Cu2AlS3 (Cc) by r2SCAN -> energy of formation -0.7 eV/atom
monoclinic Ir2Ca2Si2B (C2/m) by r2SCAN -> mean interband ε2 from 800 to 2500 nm 19
Na2LiUSe4 (Fmmm) by r2SCAN -> mean electron mass 9.30 m_e
triclinic AgSb2F12 (P-1) by r2SCAN+rVV10 (remark: without LO-TO splitting) -> top optical phonon 700 cm-1; vs observed: highest zone-centre phonon 718 cm⁻¹ (Raman spectroscopy)
amorphous 88.3TiO2–7.3La2O3–4.5Nb2O5 (mol%) by r2SCAN+rVV10 (remark: a learned potential made the glass) -> density 4.446 g/cm³, Young's modulus 115.441 GPa, mean coordination of the cations 6.010, mean bond length 2.046 Å, formation energy -3.346 eV/atom
octahydridosilsesquioxane (Si2O3H2) by HSE06+D3 -> volume 13 Å³/atom; vs observed: volume 13.20 Å³/atom (diffraction)
tetragonal MoO3 (I41/a) by r2SCAN -> theoretical band gap 1.8 eV; vs observed: MoO3 (orthorhombic layered, Pnma): band gap 3.0 eV
MgO, interstitial Cr by r2SCAN with HSE06 band edges -> unpaired electrons (charge +3) 3, unpaired electrons (charge +2) 4, unpaired electrons (charge +1) 5, unpaired electrons (charge 0) 4